DFT results

With r2SCAN+rVV10, we obtain for Hg(CNO)2 in R-3m a formation energy per atom of 0.4 eV per atom.
With r2SCAN meta-GGA, we obtain for VPt6Be in Fm-3m a theoretical density of 17.88 g/cm3, an energy relative to competing phases of 86 meV atom⁻¹, an E_coh of 5.73 eV per atom and a D(E_F) of 0.80 per eV per atom.
With MACE-MPA-0 (machine-learned potential), we obtain for ordered W0.5Mo0.5GeSi in P4/mmm an atomic volume of 15 A^3/atom.
With r2SCAN meta-GGA, we obtain for Na2Zn3SnAs4 in Cm a formation energy per atom of -0.4 eV per atom.
With r2SCAN meta-GGA, we obtain for KInF4 in Cmc21 a static dielectric constant κ of 6.
Calculations on BaIr2P2 in I4/mmm with r2SCAN meta-GGA yield a theoretical density of 9.70 g/cm3, an E_coh of 5.59 eV per atom and a D(E_F) of 0.49 per eV per atom.
With G0W0@r2SCAN, we obtain for SrAs2O6 in P-31m a computed difference between the direct and fundamental G0W0 band gaps without excitonic effects of 0.31 eV.
Calculations on ordered Mg0.5Zn0.5Se in P3m1 (-0.5% biaxial strain in the (0001) plane) with PBEsol on HSE06 bands with spin–orbit coupling yield an electron mobility averaged over all directions at 300 K of 472.0 cm²/Vs, a mean electron mobility in the plane of strain at 300 K of 492.1 cm²/Vs, an out-of-plane electron mobility at 300 K under in-plane strain of 431.8 cm²/Vs, an orientation-averaged mobility of holes at 300 K of 40.73 cm²/Vs, an average μ_h in the strain plane at 300 K of 51.86 cm²/Vs and a μ_p normal to the strained plane at 300 K of 18.47 cm²/Vs.
With MACE-MPA-0 (machine-learned potential), we obtain for GaBAsSb in R3m (+0.8% biaxial strain in the (0001) plane) (remark: without LO-TO splitting) a top zone-centre optical mode of 393 1/cm.
Calculations on Zr6As2O in C2/m with r2SCAN meta-GGA yield a theoretical density of 7.11 g/cm3, an energy relative to competing phases of 38 meV atom⁻¹, an E_coh of 6.07 eV per atom and a D(E_F) of 0.54 per eV per atom.
With GGA-PBEsol, we obtain for Te substituting for Se in a sheet of PtSe2 (1 in 24) a lattice constant a of 3.709 Å, a thickness between the outermost atoms of 2.825 Å, a ⟨d⟩ from the doped site to its 3 NNs of 2.627 Å and a ΔA_atom/A_atom of 0.559 %.
With GGA-PBEsol, we obtain for fluorite CdF2 in Fm-3m an atomic volume of 13 A^3/atom. When it is measured, the volume is 13.03 Å³/atom (diffraction).